Calculated properties

Q: What does hybrid DFT (HSE06) give for a neutral Nb-on-Ag antisite (Nb_{Ag}) (site 2 of 3) in Ag₆TaNbS₈ in P-4m2, no. 115 (32-atom cell) (remark: doubtful)?
A: The theoretical largest gap near E_F is 1.248 eV.

As measured, undoped ZnSnO3 (R-3) has a band gap of 3.7 eV (powder, optical absorption).
Task: estimate the hybrid DFT (HSE06) result for a Se substitutional on Zn (Se_{Zn}) in ilmenite ZnSnO₃ (1 in 8).
Answer: theoretical largest gap near E_F 1.540 eV and theoretical ε(lowest unoccupied) − ε(highest occupied) 1.516 eV

Task: estimate the DFT (LDA) result for Mg₃Cd₄Se₂Te₅ in P1, no. 1.
Answer: theoretical largest gap near E_F 0.954 eV and theoretical ε(lowest unoccupied) − ε(highest occupied) 0.954 eV

Q: What does HISS give for a sheet of SnAs?
A: The theoretical largest gap near E_F is 2.038 eV and the theoretical ε(lowest unoccupied) − ε(highest occupied) is 2.038 eV.

Task: estimate the TASK result for a neutral S-on-Se antisite (S_{Se}) in Pb₄S₃Se in Pmmm, no. 47 (32-atom cell).
Answer: theoretical largest gap near E_F 1.404 eV and theoretical ε(lowest unoccupied) − ε(highest occupied) 1.404 eV

When CaMoO4 (I41/a) is measured, the band gap is 3.79 eV (tetragonal scheelite, powder, UV-vis diffuse reflectance).
Task: estimate the r²SCAN+D3(BJ) result for scheelite-type CaMoO₄.
Answer: theoretical largest gap near E_F 3.802 eV and theoretical ε(lowest unoccupied) − ε(highest occupied) 3.802 eV

Task: estimate the r²SCAN0 result for V₅O₁₂ in P1, no. 1.
Answer: theoretical largest gap near E_F 3.705 eV, theoretical ε(lowest unoccupied) − ε(highest occupied) 3.705 eV and highest spin moment of any atom 0.793 μ_B

Q: What does hybrid DFT (HSE06) give for K₃Ta₂NbO₉ in Cmmm, no. 65?
A: The theoretical largest gap near E_F is 3.288 eV and the theoretical ε(lowest unoccupied) − ε(highest occupied) is 3.288 eV.

Q: What does AM05 give for a neutral S-on-Se antisite (6-fold site) in Cu2HfSSe2 in P-1 (24-atom cell)?
A: The theoretical largest gap near E_F is 0.649 eV and the theoretical ε(lowest unoccupied) − ε(highest occupied) is 0.649 eV.

Q: What does HSEsol give for a neutral missing F atom (v_{F}) (site 1 of 4) in TlInTiF₆ in Cm, no. 8 (36-atom cell)?
A: The theoretical largest gap near E_F is 2.404 eV, the theoretical ε(lowest unoccupied) − ε(highest occupied) is 0.763 eV, the cell spin magnetic moment is 1 μ_B and the highest spin moment of any atom is 0.709 μ_B.